Calculated properties

Compound & Symmetry & Method & Volume [Å³ per atom] & lab value \\
\hline
tricalcium tungstate & C2/m, no. 12 & HSE06 & 13 & Ca3WO6 (P21/c): volume 12.91 Å³/atom (diffraction) \\
WMoTeSe$_{3}$ & Pmn2$_{1}$, no. 31 & HSE06 & 24 & - \\
HfAu$_{4}$Zn & C2/m, no. 12 & r2SCAN & 17 & - \\
Sc$_{5}$SiTe$_{5}$ & C2/m, no. 12 & r2SCAN+rVV10 & 26 & - \\